Calculated properties

α′-Eu2SiO4 | r²SCAN | saturation magnetization 1.70 T | energetic preference for ferromagnetism over the lowest-lying alternative ordering 6 meV per magnetic atom [experimental value: saturation moment per atom 1.71 μB (orthorhombic, powder, 0 K)]
Mn7SiO12 (I41/acd) | optB88-vdW | enthalpy of formation -2.04 eV atom⁻¹ [experimental value: formation enthalpy -4260 kJ/mol, or -2.2076 eV/atom (braunite, 298.15 K)]
Ni4La3Ge2 (C2/m) | r²SCAN | small-sphere absorption in water over the 400–700 nm range 20 μm²/μm³ | small-sphere absorption in water over the 700–1350 nm range 5.0 μm²/μm³
ordered SrSi0.5Ge0.5O3 (P21), constrained to the Ba2SiGeO6 lattice | r²SCAN | lowest optical-branch frequency at the BZ center (negative for an imaginary mode) -38.30 cm-1 | mean electronic dielectric constant ε_∞ 2.705 | long-wavelength index of refraction (isotropic average) 1.645
Zn2SrN2 (P-3m1), valence-band holes | r²SCAN + SOC (remark: The undoped crystal's own electrons and holes change the coefficient by 10 μV/K or more up to 10¹⁸ per cm³ at 900 K, and the second set's often at heavier doping and lower temperature too. Those values hang on the gap, and on giving electrons and holes the same relaxation time. r2SCAN usually makes a gap too narrow. HSE06 gives these bands a gap of 1.65 eV) | thermopower at 600 K for a doping level of 1e+18 cm⁻³ 656 μV K⁻¹ | thermopower at 600 K for a doping level of 1e+19 cm⁻³ 459 μV K⁻¹ | thermopower at 600 K for a doping level of 1e+20 cm⁻³ 267 μV K⁻¹ | thermopower at 600 K for a doping level of 1e+21 cm⁻³ 116 μV K⁻¹
CdCsSbCl6 (P312) | DFT-LDA | calculated electronic band gap 3.38 eV
NaCl(100) [Fm-3m]/AlInN2(100) [Pmc21] [wurtzite (11-20)] | r²SCAN+rVV10 | ideal work of separation 1.12 J m-2 | minimum atom–atom distance between film and substrate 2.29 Å | interfacial dipole -2.40 eV
ScDy2Cs3Te6 (C2/m) | r²SCAN+rVV10 | hole eff. mass (a direction) 0.36 mₑ | m_h* (∥ b) 0.36 mₑ | m_h* (⊥ ab plane) 2.9 mₑ
Ir4Tm5Ge10 (P4/mbm) | r²SCAN | Tm-5d N(E_F) per eV per Tm atom 0.38 | Ir-5d N(E_F) per eV per Ir atom 0.36 | Ge-4s N(E_F) per eV per Ge atom 0.028 | Ge-4p N(E_F) per eV per Ge atom 0.23
AuCsF6 (R-3), under biaxial strain of -2% in the (10-10) plane | GGA-PBEsol (remark: without LO-TO splitting) | highest Γ-point phonon frequency 615 cm-1 [experimental value: unstrained AuCsF6 (R-3): highest zone-centre phonon 640 cm⁻¹ (powder, infrared absorption)]
GaAuSSe (I212121) | r²SCAN | electron effective mass 0.12 mₑ
Al3AgAs2Te2 (P-4m2), under biaxial strain of +0.8% in the (100) plane | GGA-PBEsol | lowest optical-branch frequency at the BZ center (negative for an imaginary mode) 32.36 cm-1
BaZr4(PO4)6 (R-3), F on O's site, site 18f at 0.07 0.22 0.7 | r²SCAN with HSE06 band edges | PL band width W(300 K) for hole capture by the -1 state 0.94 eV
Al4RuMg (Pmma) | r²SCAN | Ru-4d N(E_F) per eV per Ru atom 0.43 | Al-3p N(E_F) per eV per Al atom 0.20
NpScSr2S6 (P21/c) | r²SCAN | maximum local spin magnetic moment μ_spin within a sphere 2.33 μB
Pb7S2Se2Te3 (C2/m) | PET-OMAD-S (machine-learned potential) | lowest optical-branch frequency at the BZ center (negative for an imaginary mode) 21.58 cm-1
Mn5Ga6 (C2/m) | r²SCAN | enthalpy of formation -0.18 eV atom⁻¹
AuAlZn (P4/nmm), 3 + 3 superlattice | GGA-PBEsol | cell volume per atom 17.9 Å³ per atom
Hf2Ni on top of GaN(000-1) | r²SCAN | interface energy -1.61 J m-2
ZrCu3Cs2F12(0001) (R-3m), 3 F termination above 3 Cu, from the bulk band edges | HSE | surface ionization energy 8.20 eV
CaGe (Cmcm) | r²SCAN | real part of the dielectric constant at a wavelength of 633 nm 15 | ε″(633 nm) 12
SmPS (Pnma) | r²SCAN | per-atom electron population of the occupied Sm(5d) states 1.9 | per-atom electron population of the occupied P(3p) states 3.5 | per-atom electron population of the occupied S(3p) states 4.7 | DOS-weighted average of E − E_VBM over occupied S 3p states -2.69 eV
Ag2GeTe3 (Cmc21) | r²SCAN+rVV10 | mean atoms-in-molecules (AIM) basin volume for Ag 25.0 Å^3 | mean atoms-in-molecules (AIM) basin volume for Ge 21.1 Å^3 | mean atoms-in-molecules (AIM) basin volume for Te 37.8 Å^3
Rb5Li3O4 (P-43m) | DFT-LDA (remark: doubtful) | harmonic mean of the directional hole effective masses 4.088 mₑ